{"compound": "Ge3Si2C", "space_group": "Cm", "system": "neutral silicon monovacancy (next to 2 C), 36-atom cell, from the pure elements", "method": "PET-MAD-S 1.6 (machine-learned potential)", "formation energy [eV]": 1.87}
{"compound": "wurtzite indium phosphide", "space_group": "P63mc", "method": "r2SCAN+rVV10", "volume [Å³ per atom]": 25.5, "measured": "InP (F-43m): volume = 25.27 Å³/atom (diffraction)"}